First-principles data

| compound | space group | system | theory | remark | calculated bandgap [eV] | lab value |
|---|---|---|---|---|---|---|
| Al3GaAsSb3 | Amm2 | pressurized to 4 GPa | HSE06 hybrid DFT | - | 0.66 | - |
| BiSn6Au3Sb2 | C2/m | [001] axis strained uniaxially by +1.5% | MVS | - | 0.00 | - |
| ZnCdMg2Te4 | Pmm2 | - | evGW0@r2SCAN | - | 2.81 | - |
| Co(OH)2 | C2/m | - | r2SCAN+U+rVV10 | - | 3.20 | - |
| AgLaBaS3 | Pnma | - | HSE06 hybrid DFT | - | 2.67 | - |
| antifluorite potassium selenide | - | structure from r2SCAN with the rVV10 vdW correction | B3LYP | - | 3.42 | - |
| TlMgGd2 | Fm-3m | - | r2SCAN meta-GGA | - | 0.00 | - |
| Zn2Ca4N2AsP | Pm | - | HSE06 hybrid DFT | - | 1.57 | - |
| Co4SiGe | Pmc21 | lattice parameters set to Ru4SiGe values | HSE06 hybrid DFT | - | 0.00 | - |
| CsPdPb2 | Cmcm | - | HSE06 hybrid DFT | - | 0.00 | - |
| Ga3InSb2As2 | P3m1 | [1-100] axis strained uniaxially by +2.4% | r2SCAN meta-GGA | - | 0.00 | - |
| K2MoBrCl6 | P1 | - | r2SCAN+U+rVV10 | - | 0.90 | - |
| zirconium titanate (ZrTiO4) | P21212 | - | HSE06 hybrid DFT | - | 4.35 | ZrTiO4 (alloy, Pbcn): band gap 3.65 eV (diffuse reflectance at room temperature) |
| C24H30Dy2O18P6 | P-1 | - | HSE06 hybrid DFT | 4f levels left out | 4.92 | - |
| NbPtIn | F-43m | - | QSGW | - | 0.92 | - |
| Hf2ZrTiN4 | P2/m | - | r2SCAN meta-GGA | - | 0.00 | - |